Calculations on a (110)-oriented surface of Al₂Se₄Te (space group I4/m, No. 87) (half a layer of Te termination above Se) with r2SCAN+rVV10 yield a theoretical surface bandgap Eg of 1.39 eV.
With r2SCAN, we obtain for Au₆GaZn₆ (space group P6/mmm, No. 191) an unscreened plasma energy of the conduction electrons of 6.32 eV, a lowest principal unscreened plasma frequency of 6.25 eV, a lowest plasmon energy of 10.28 eV, a quasi-static Q_LSPR (−ε1/ε2) at 633 nm of 1.1, an αs (opaque sample) of 21 % and a visible light transmission (VLT) through a 10 nm film of 20 %.
Calculations on AgMgZn₄ (space group F-43m, No. 216) with r2SCAN yield an EFG tensor eigenvalue Vzz for Mg of 0.00 ×10²¹ V/m², an EFG tensor eigenvalue Vzz for Ag of 0.00 ×10²¹ V/m², an EFG tensor eigenvalue Vzz for Zn of -2.83 ×10²¹ V/m², an EFG asymmetry (Zn) of 0.00, a size of the Zn NMR quadrupolar coupling CQ of 8.34 MHz and a max. NQR freq. (Zn) of 2.50 MHz.
With HSE06, we obtain for Cu11V6O26 (space group P-1) a theoretical band gap of 3.2 eV. Measurements on Cu11V6O26 (P-1) find a band gap of 1.83 eV (film, spectroscopic ellipsometry).
With r2SCAN+rVV10, we obtain for CdCs₂Te₂ (space group Ibam, No. 72) (T = 300 K) an upper cut-off frequency enclosing 50% of the integrated spectral thermal conductivity κ(ω) of 22 cm⁻¹ and an upper cut-off frequency enclosing 90% of the integrated spectral thermal conductivity κ(ω) of 57 cm⁻¹.
With r2SCAN, we obtain for a (11-1)-oriented surface of Ba₈N₇Ni₆ (space group C2/c, No. 15) (Ni (out of BaNi) termination above half a layer of Ba, Ba (out of BaNi) and N) a change in distance of the outermost Ni atoms from the slab midplane on relaxation of -0.42 Å.
Calculations on BH₁₀Li₄N₃ (space group I2₁3, No. 199) with HSE06 yield a theoretical direct gap Eg^dir of 5.30 eV and a theoretical Eg^SOC of 5.23 eV.
Calculations on holes in monticellite (CaMgSiO4) (space group Pnma) with HSE06 + SOC yield a thermoelectric power at 300 K and a carrier density of 1e+18 cm⁻³ of 736 μV K⁻¹, a thermoelectric power at 300 K and a carrier density of 1e+19 cm⁻³ of 538 μV K⁻¹, a thermoelectric power at 300 K and a carrier density of 1e+20 cm⁻³ of 342 μV K⁻¹ and a thermoelectric power at 300 K and a carrier density of 1e+21 cm⁻³ of 160 μV K⁻¹.